Simulation summary

According to r2SCAN+rVV10, BeAgKCl₄ in P2₁/m has a mean Bader charge (K) of 0.87 e, a mean Bader charge (Ag) of 0.64 e, a mean Bader charge (Be) of 1.72 e and a mean Bader charge (Cl) of -0.81 e.
At the r2SCAN+rVV10 with HSE06 band edges level, a CdP₂(100) (Pna2₁)/AlInN₂(010) (Pmc2₁) [wurtzite (10-10)] stack shows a valence offset (film less substrate) of 0.71 eV and a conduction offset (film less substrate) of 0.31 eV.
At the DFT (r2SCAN) level, La and Lu on each other's sites in LaLuO3 in Pnma (charge: 0) shows an energy to exchange two nearby atoms of 1.68 eV.
According to hybrid DFT (HSE06), an O-site vacancy in amorphous Al₃NO₃ (remark: this method missed its lab check in oxides; a learned potential made the glass; only 2 of 6 sites gave a value) has a standard deviation over sites of the vertical level above valence band (charge -1 to -2) of 0.00 eV.
Experiment gives SiC (F-43m) a bulk modulus of 225 GPa (cubic). According to PET-OMAD, Reuss's bound at 300 K, on a structure that the potential relaxed and DFT didn't, 3C-SiC has a bulk modulus of 207 GPa.
As measured, TiCo (Pm-3m) has a shear modulus of 54 GPa, a Young's modulus of 143 GPa, a C11 of 203 GPa (rectangular parallelepiped resonance) and a C12 of 129 GPa (rectangular parallelepiped resonance). According to PBE+D3, B2 TiCo in Pm-3m has an isotropic shear modulus of 71.6 GPa, an isotropic Young's modulus of 189 GPa, an isotropic Poisson's ratio of 0.323, an elastic constant C11 of 268 GPa, an elastic constant C12 of 133 GPa and an elastic constant C13 of 133 GPa.
At the DFT (r2SCAN) level, GaGd₃O in Pm3̄m shows a permittivity at 633 nm (ε1) of -5.9 and a permittivity at 633 nm (ε2) of 23.
At the DFT (r2SCAN) level, Pt₃Ca₂Sr₂ in R3̄m shows a colour CIELAB (L*) of 77, a colour CIELAB (a*) of -3, a colour CIELAB (b*) of -3 and a colour CIELAB (C*) of 4.
At the DFT (r2SCAN) level, MoVTa₁₀ in I4/mmm shows a density of states within about 0.4 eV of the Fermi level of 1.217 states/eV per atom, a highest zone-centre vibration of the computed cell of 225.0 cm⁻¹ and an energy of mixing from Ta5V and Ta5Mo in the P4/mmm structure of -0.107 meV/atom.
According to r2SCAN+DMFT at 600 K with U = 6.6 eV, J = 1 eV and a fixed double counting, paramagnetic, Ir₃Fe₂ in I4/mmm (u: 6.6, j: 1.0, double counting: fixed, kelvin: 600) has a paramagnet's gap by DMFT of 0.0 eV, a paramagnet's largest lasting local moment along one axis by DMFT of 1.90 μB and a largest instantaneous local moment along one axis by DMFT of 2.49 μB.
According to Boltzmann equation in r2SCAN, chalcopyrite AlCuSe₂ in I4̄2d has a share of the lattice thermal conductivity that is tunnelling between modes at 300 K by the Boltzmann equation in r2SCAN of 1.96 %, a ratio of the best direction's lattice thermal conductivity to the worst's at 300 K by the Boltzmann equation in r2SCAN of 1.09, a lattice thermal conductivity in r2SCAN at 300 K in the worst direction of 5.56 W/(m K), a mean width of the phonons, as a share of their frequency, at 300 K by the Boltzmann equation in r2SCAN of 1.75 % and a mean lattice thermal conductivity at 300 K by the Boltzmann equation in r2SCAN of 5.72 W/(m K).
At the DFT (r2SCAN) level, Mg2V3O8 in C2/m (-3% biaxial strain in the (001) plane) shows a volume of 10.0 Å³/atom.
According to hybrid DFT (HSE06), VCu₂O₅ in Pnnm has a sizes of the largest moments within atomic spheres (Cu) of 0.71 μB.
According to DFT (r2SCAN), LaScPt in P4/nmm has a field gradient's asymmetry (La) of 0.00, a field gradient Vzz (Sc) of 2.03 ×10²¹ V/m² and a field gradient's asymmetry (Sc) of 0.00.
At the hybrid DFT (HSE06) level, CoSr₂Ge in R3m (-1% uniaxial strain along [0001]) (remark: doubtful) shows a mean Fermi velocity of 3.772 10⁵ m/s.
At the hybrid DFT (HSE06) level, a (001)-oriented surface of InNi₂Zr₂Sb in I4̄2d (outermost layer Zr₂InSb, subsurface 2 Ni, from the bulk band edges) shows a surface electron affinity of 3.90 eV.
At the r2SCAN+U level, MnAs₂O₆ in P3̄1m shows a magnetic moment of 0.00 μB/atom.
According to DFT (r2SCAN), Ga₂Ru₂La₃ in P2₁/m has a formation energy of -0.54 eV/atom.
According to DFT (r2SCAN), Ce3Pa2PuN6 in C2/m has a calculated band gap with spin-orbit coupling of 0.00 eV.
According to DFT (r2SCAN), Ga₃CuMg₃ in C2/m has a unscreened plasma energy of free electrons of 5.69 eV, a least unscreened plasma energy over polarisations of 4.79 eV, a lowest plasmon of 13.35 eV, a plasmonic quality −ε1/ε2 at 633 nm of 0.25, a sunlight absorbed by an opaque piece of 31 % and a daylight through a 10 nm film of 18 %.
According to r2SCAN+rVV10, an InGaSb₂(112) (P4̄m2) [zincblende (110)]/CdZnTe₂(112) (P4̄m2) [zincblende (110)] stack, coincidence cell 2 (remark: not checked against measurements) has a valence offset (film less substrate) of 0.67 eV and a conduction offset (film less substrate) of -0.60 eV.
According to r2SCAN+rVV10, UFeBa₃Se₆ in R3̄c has a distance to the next valence band of its spin of 0.00 eV.
According to DFT (r2SCAN), SnCdLu₆O₁₂ in R3 has a bulk modulus of 166 GPa.
According to r2SCAN+U, SnAmCrEuO₆ in F4̄3m has an electrons per atom (filled shells, Am 6d) of 1.0, a band centre from the Fermi level (filled shells, Am 6d) of -4.45 eV, an electrons per atom (filled shells, Am 5f) of 6.5, a band centre from the Fermi level (filled shells, Am 5f) of -0.76 eV, an electrons per atom (filled shells, Sn 5s) of 0.5 and a band centre from the Fermi level (filled shells, Sn 5s) of -8.64 eV.